NaBa2CuThSe5 (space group Cm) was studied in r2SCAN+rVV10, where its density ρ equals 5.80 g/cm³ and its cohesive energy of the solid equals 4.76 eV atom⁻¹. Cu3Au-type Mg3In was studied in r2SCAN, where its ħω_p (r²SCAN) equals 7.82 eV, its r2SCAN resistivity of a square wire of width 8 nm at 300 K equals 17.7 μΩ-cm, its electrical resistivity due to phonon scattering at 77 K, calculated with Ziman's formula and the r2SCAN functional equals 1.08 μΩ-cm, its r2SCAN phonon-limited TCR at 300 K equals 0.357 % per K, its τ_Drude (300 K, r2SCAN) equals 13.0 fs and its ρ_max/ρ_min over crystal directions in r2SCAN equals 1. Within MACE-MPA-0 (machine-learned potential), Zr2TaHfN4 (space group P-6m2) is found to have a lowest q = 0 optical phonon frequency ν_opt (minus sign if imaginary) of 86.40 1/cm. RhHg2 (space group P4/mmm) was studied in linear response in PBEsol, where its electron-phonon coupling parameter λ_el-ph equals 0.14. An isolated sheet of SnSSe (space group No. 156) (3 ML) was studied in LDA, where its cleavage energy equals 0.19 J/m^2. Within PBE+D3(BJ), a sheet of 3R-NbS2 (space group R3m) (2 layers) is found to have a cleavage energy of 0.57 J/m^2. Within PBE, VFeP (space group F-43m) is found to have a net magnetic moment μ of 0.00 μB per atom. In the lab, KTaO3 (Pm-3m) at ambient pressure shows a volume of 12.69 Å³/atom (298 K, diffraction). KTaO3 (space group No. 221) (under 5 GPa pressure) was studied in PBEsol, where its average volume per atom equals 12.4 Å^3/atom. Within r2SCAN+rVV10, K2CuMnCl6 (space group Pbam) is found to have a maximum local magnetic moment of 4.22 μ_B, a saturation magnetic polarisation J_s of 0.20 T, an absolute value of the spin polarization at E_F of 83 % and an energetic preference for ferromagnetism over the lowest-lying alternative ordering of 11 meV per magnetic atom. Within PBEsol+DMFT at 600 K with U = 7 eV, paramagnetic, NiVO3 (space group No. 2) (u: 7.0, double counting: following, kelvin: 600) is found to have a largest screened local moment along one axis from paramagnetic DMFT of 1.8 μ_B and a maximum DMFT instantaneous local moment √⟨m_z²⟩ of 1.88 μ_B. Within HSE06, HfOF2 (space group I4122) is found to have a theoretical E_g^dir of 7.26 eV. Within r2SCAN, KPd2Cd2 (space group No. 139) is found to have a net magnetic moment μ of 0.00 μB per atom. When TiAl (phase not stated) is measured, the resistivity is 48.5 μΩ cm (fused sample). Within r2SCAN, TiAl (space group No. 164) is found to have a ρ(300 K) of 41.2 μΩ-cm. When BiMnO3 (monoclinic distorted perovskite, C2/c) is measured, the saturation moment per atom is 0.72 μB (ceramic, 5 K, magnetometry). BiMnO3 (space group No. 148) was studied in r2SCAN+U, where its net magnetic moment μ equals 0.80 μB per atom. Within HSE06, ReTcTe4 (space group No. 2) is found to have a theoretical electronic band gap of 0.62 eV. Zn4GeSiO8 (space group I-4) (+0.75% uniaxial strain along [001]) was studied in PBEsol (remark: doubtful), where its orientationally averaged effective hole mass (harmonic average) equals 3.122 m0. Within PBEsol, BiTaO4 (space group No. 2) (temperature: 300) is found to have a maximum directional κ_lat at T = 300 K from the phonon BTE with PBEsol force constants of 2.61 W/(m K), a κ_l,avg (300 K, isotopically pure, BTE, PBEsol) of 2.20 W/(m K), a proportion of heat-carrying phonon scattering caused by 4-phonon interactions at 300 K (Peierls-Boltzmann equation, DFT-PBEsol) of 10 % and a Λ_50 (PBEsol phonon BTE, 300 K) of 11.4 nm. Within r2SCAN+rVV10, Tl2YAuTe3 (space group P21/m) is found to have a density ρ of 8.17 g/cm³, an energy relative to competing phases of 48 meV/atom and a cohesive energy of the solid of 3.66 eV atom⁻¹. KVBr3 (space group No. 194) was studied in r2SCAN+U+rVV10, where its net magnetic moment μ equals 0.00 μB per atom. CeRu2Ga2B (space group No. 123) was studied in r2SCAN (remark: the magnetic order is undecided), where its net magnetic moment μ equals 0.00 μB per atom. TaVSi (space group No. 156) was studied in rev-vdW-DF2 (remark: doubtful: it includes the strain energy of another functional's geometry), where its formation energy from the elements equals 0.07 eV atom⁻¹. Within r2SCAN+U, VO2(M) is found to have a theoretical E_g^dir of 0.62 eV. Ba3Zn2Ga3Si (space group No. 187) was studied in r2SCAN, where its formation energy from the elements equals -0.42 eV atom⁻¹. Experimentally, unstrained NaNbO3 (Pbcm) has a smallest direct gap of 4.45 eV (295 K, spectroscopic ellipsometry). ilmenite-type NaNbO3 (+2% axial strain along [11-20] at fixed cross-section) was studied in optB86b-vdW, where its theoretical smallest valence-to-conduction band gap at the same k-point equals 3.959 eV.